First-principles data

1. Hg<sub>7</sub>PbSSe<sub>7</sub> [P3m1]: DFT-r2SCAN (remark: without LO-TO splitting) maximum zone-center phonon frequency (no LO-TO splitting) 235 1/cm
2. CuIrBa<sub>2</sub> [R3m], at 1 GPa: DFT-r2SCAN (remark: without LO-TO splitting) maximum zone-center phonon frequency (no LO-TO splitting) 194 1/cm
3. ordered ZnS0.25Se0.25Te0.5 [P3m1]: PBEsol+D3(BJ) (remark: without LO-TO splitting) maximum zone-center phonon frequency (no LO-TO splitting) 341 1/cm
4. CaLiAs [P6<sub>3</sub>/mmc]: PET-OMat-S (machine-learned potential) (remark: without LO-TO splitting) maximum zone-center phonon frequency (no LO-TO splitting) 422 1/cm
5. orthorhombic ZnSb [Pbca]: DFT-r2SCAN (remark: without LO-TO splitting) maximum zone-center phonon frequency (no LO-TO splitting) 196 1/cm [measured: highest zone-centre phonon = 195 cm⁻¹ (orthorhombic, single crystal, infrared reflectivity)]
6. Bi<sub>2</sub>Pb<sub>2</sub>Te<sub>5</sub> [P-3m1]: r2SCAN+rVV10 (remark: without LO-TO splitting) maximum zone-center phonon frequency (no LO-TO splitting) 139 1/cm
7. ZrPtRuZn [F-43m]: PET-OMat-S (machine-learned potential) (remark: without LO-TO splitting) maximum zone-center phonon frequency (no LO-TO splitting) 197 1/cm
8. rutile tin(IV) oxide, +1% biaxial strain in the (100) plane: DFT (LDA) (remark: without LO-TO splitting) maximum zone-center phonon frequency (no LO-TO splitting) 739 1/cm [measured: unstrained SnO2 (rutile, P42/mnm): highest zone-centre phonon = 776 cm⁻¹ (B2g Raman)]
9. Sr3OsO6 [P-1]: DFT-r2SCAN (remark: has imaginary modes; without LO-TO splitting) maximum zone-center phonon frequency (no LO-TO splitting) 768 1/cm
10. PdIr [P-6m2]: DFT-HSE06 (remark: without LO-TO splitting) maximum zone-center phonon frequency (no LO-TO splitting) 206 1/cm
11. IrAsSe [Pca2<sub>1</sub>]: DFT-r2SCAN (remark: without LO-TO splitting) maximum zone-center phonon frequency (no LO-TO splitting) 285 1/cm
12. Al<sub>4</sub>GaSb<sub>5</sub> [I-4]: DFT-r2SCAN (remark: without LO-TO splitting) maximum zone-center phonon frequency (no LO-TO splitting) 314 1/cm
13. CeRbS<sub>2</sub> [R-3m], +1.2% uniaxial strain along [1-100]: MACE-MPA-0 (machine-learned potential) (remark: without LO-TO splitting) maximum zone-center phonon frequency (no LO-TO splitting) 228 1/cm
14. MnMg<sub>4</sub>Te<sub>5</sub> [I-4]: r2SCAN+rVV10 (remark: without LO-TO splitting) maximum zone-center phonon frequency (no LO-TO splitting) 265 1/cm
15. B2PAs [P-4m2], +1.5% biaxial strain in the (100) plane: PET-OMat-S (machine-learned potential) (remark: without LO-TO splitting) maximum zone-center phonon frequency (no LO-TO splitting) 730 1/cm
16. Zn<sub>3</sub>CuCa<sub>2</sub> [R-3m]: DFT-HSE06 (remark: without LO-TO splitting) maximum zone-center phonon frequency (no LO-TO splitting) 201 1/cm